Calculated properties

rVV10 predicts that ScPd2Cu (space group P4/mmm) has a volume of 15.7 Å³ per atom.
HSE06 gives Ti4Ni7AgAl4 (space group P-43m) a volume of 13.0 Å³ per atom.
r2SCAN gives Cs2AcPu3O12 (space group C2/m) a volume of 17.7 Å³ per atom.
HSE06 gives GaAl4As5 (space group R3m) a volume of 22.9 Å³ per atom.
r2SCAN gives Tl12Ru12O41 (space group Imm2) a volume of 12.4 Å³ per atom.
HSE06 gives Hf2CoNiSi2Ge2 (space group Pm) a volume of 14.7 Å³ per atom.
r2SCAN gives triberyllium dinitride (Be3N2) (space group Ia-3d) a volume of 6.6 Å³ per atom. Experimentally, Be3N2 (Ia-3) has a volume of 6.75 Å³/atom (diffraction).
r2SCAN predicts that Ca2Sc7Ni6Bi7Te2 (space group I-4m2) (no spin) has a volume of 22.6 Å³ per atom.
vdW-DF3-opt1 gives YNi2GeSb (space group I4mm) a volume of 17.4 Å³ per atom.
r2SCAN gives Ti4PN2 (space group Cmcm) a volume of 11.8 Å³ per atom.
r2SCAN gives Cu3Ga2 (space group C2/m) a volume of 12.8 Å³ per atom.
PBEsol gives CsHg2InSe4 (space group I222) a volume of 32.9 Å³ per atom.